Calculated properties

* C10H8Cl2AgI2N2 (space group P-1): PBEsol (remark: doubtful: a missing or small moment may come from starting with too little spin, or none) calculated bandgap 0.00 eV
* SnSi5C6 (space group P3m1): PET-OMat-S (machine-learned potential) (remark: without LO-TO splitting) highest-frequency Γ mode without LO–TO splitting 919 1/cm
* niobium(V) oxynitride (NbON) (space group No. 109): G0W0 with spin-orbit coupling calculated bandgap 1.99 eV [observed: NbON (P21/c): band gap = 2.1 eV (film)]
* GeSc4Se7 (space group No. 164), +2.25% uniaxial strain along [11-20]: r2SCAN+rVV10 mean lateral strain ε_lat -0.535 %
* ordered Hg0.5Zn0.5Te (space group No. 26), (010) surface, top layer Te, then Zn: r2SCAN+rVV10 direction-averaged surface stress (tensile positive) 0.3 N/m
* CoIrPt8 (space group No. 83): rVV10 enthalpy of formation 0.01 eV atom⁻¹
* AuAgS4 (space group No. 13), +1% biaxial strain in the (001) plane: r²SCAN elastic strain energy 0.792 meV/atom, average in-plane stress (σxx + σyy)/2 (tensile > 0) 0.673 GPa
* Ba2SrFeO6 (space group No. 225): r2SCAN+U calculated bandgap 0.00 eV
* Pb2CdSnSe4 (space group R-3m): LDA softest optical mode frequency at q = 0 (negative if unstable) 44.13 1/cm
* Sr2Zn3Ga (space group Cm): r²SCAN unscreened free-electron (Drude) plasma energy 3.51 eV, minimum unscreened plasma energy over polarizations 2.77 eV, energy of the lowest plasmon mode 11.26 eV, plasmonic quality factor −ε1/ε2 at 633 nm 0.30, total solar absorptance of an opaque surface 39 %, fraction of daylight transmitted by a 10-nm-thick film 25 %
* diindium trisulfide (In2S3) (space group No. 167), sulfur on the indium site: HSE06 (remark: further charges may be stable) (+1/−1) charge transition level above the VBM 1.31 eV, (+1/−1) charge transition level below the CBM 0.08 eV
* Y2Ru2Ga (space group No. 71): HISS softest optical mode frequency at q = 0 (negative if unstable) 102.6 1/cm
* MnPd2Li (space group No. 225): r²SCAN volume per atom 14.3 Å^3/atom
* Ca2Pt4Ge3Bi (space group No. 115): r²SCAN 3d-projected local density of states at the Fermi level per eV per calcium atom 0.30, 5d-projected local density of states at the Fermi level per eV per platinum atom 0.34, 4s-projected local density of states at the Fermi level per eV per germanium atom 0.068, 4p-projected local density of states at the Fermi level per eV per germanium atom 0.47, 6s-projected local density of states at the Fermi level per eV per bismuth atom 0.085, 6p-projected local density of states at the Fermi level per eV per bismuth atom 0.33
* HfNi2 (space group I4/mmm): G0W0 from r2SCAN hot-electron lifetime at 2 eV (G0W0) 7.6 fs, inelastic mean free path of electrons at 2 eV from one-shot GW 2.72 nm, inelastic mean free path of electrons at 5 eV from one-shot GW 0.8 nm, G0W0 hole lifetime at 2 eV 1.7 fs, hole IMFP at 2 eV (G0W0) 0.3 nm
* Rh3Bi (space group No. 221): r²SCAN average Rh Bader charge -0.24 e, average Bi Bader charge 0.73 e